At the HSE level, BeBr4Cu2 [I-42m] shows a calculated minimum direct band gap of 3.542 eV and a direction-averaged hole mass m_h (harmonic mean) of 1.110 m0. According to GGA-PBEsol, Mg3O4Zn [P3m1] (+2% strain along the [0001] axis, no transverse cell relaxation) has a calculated minimum direct band gap of 1.992 eV. According to HSE06+D3(BJ), C12H8AuN5O3 [C2] ((001)-plane biaxial strain: +1.5%, cell clamped out of plane) has a calculated minimum direct band gap of 2.425 eV and a direction-averaged hole mass m_h (harmonic mean) of 1.561 m0. At the r2SCANh level, Cd2SeTe [I-42d] shows a calculated minimum direct band gap of 1.535 eV. At the GW (G0W0 from HSE06) level, Se3Sr [P-421m] shows a calculated minimum direct band gap of 2.604 eV. According to vdW-DF2, chalcopyrite magnesium silicon nitride [I-42d] has a calculated minimum direct band gap of 4.103 eV. Measurements on MgSiN2 (Pna21) find a smallest direct gap of 6.35 eV (film, optical transmittance). According to DD-r2SCANH, B2Ca2O7Si [P-421m] has a calculated minimum direct band gap of 9.583 eV. At the HSE06+D3(BJ) level, C16H8O3 [P212121] shows a calculated minimum direct band gap of 3.768 eV. At the HSE level, CaO5Pb2 [C2/c] shows a calculated minimum direct band gap of 1.681 eV. At the MS0 level, AgCsS3 [C2/c] ((001) biaxial strain, ε = -1%) shows a calculated minimum direct band gap of 2.262 eV. At the LDA level, a (010)-oriented surface of Al3As2P [Imm2] (17.9 Å thick film) shows a calculated minimum direct band gap of 1.454 eV. At the HSE level, Cd2Hg4S5Se [P3m1] shows a calculated minimum direct band gap of 0.707 eV. At the DD-r2SCANH level, cesium hexafluoroiodate(V) [R-3] shows a calculated minimum direct band gap of 7.874 eV and an optical transition energy (median) of 12.38 eV. At the HSE level, In2Si2O7 [C2/m] (-1.5% biaxial strain in the (010) plane) shows a calculated minimum direct band gap of 4.833 eV, an E(ε) − E(0) of 4.818 meV atom⁻¹ and an avg. in-plane stress (+ = tension) of -4.028 GPa. At the HSE level, C3Lu2N6 [R32] ((10-10) biaxial strain, ε = +1.5%) shows a calculated minimum direct band gap of 4.941 eV. At the HSE06+D3(BJ) level, GaInS2 [R3m] (-1% uniaxial deformation along [0001]) shows a calculated minimum direct band gap of 1.903 eV, an E(ε) − E(0) of 0.318 meV atom⁻¹ and a σ (uniaxial, tension positive) of -0.457 GPa. At the HSE level, K2NaNbO4 [I-4] shows a calculated minimum direct band gap of 5.507 eV. According to HSE, Ca2SnO4 [I4/mmm] has a calculated minimum direct band gap of 5.051 eV. Experiment gives Ca2SnO4 (Pbam) a band gap of 5.05 eV. At the r²SCAN level, Ca3GeO [Imma] (+1.5% biaxial strain in the (001) plane) shows a calculated minimum direct band gap of 0.364 eV. When Ca3GeO (Imma) is measured, the optical gap is 0.8 eV (from a Tauc plot for a direct gap, at room temperature, by diffuse reflectance, on a pressed powder). At the AK13 level, HgPb2Se5Zn2 [R3m] shows a calculated minimum direct band gap of 1.236 eV. At the SCAN level, Ag4AlGa3Se8 [C2] (fixed Ag4AlGa3S8 cell) (remark: doubtful: the cells may differ in a second way, such as a distortion that only some of them made, so their differences needn't come from the stated change) shows a calculated minimum direct band gap of 1.379 eV. According to EV93, Be2SSe [P-4m2] (P = 4 GPa) has a calculated minimum direct band gap of 3.203 eV. According to HSE, a (100)-oriented surface of Al5P3Sb2 [Imm2] (4.1 Å thick film) has a calculated minimum direct band gap of 2.646 eV. According to HSE, CdMg2O3 [P-3m1] ((10-10) biaxial strain, ε = -0.8%) has a calculated minimum direct band gap of 3.707 eV.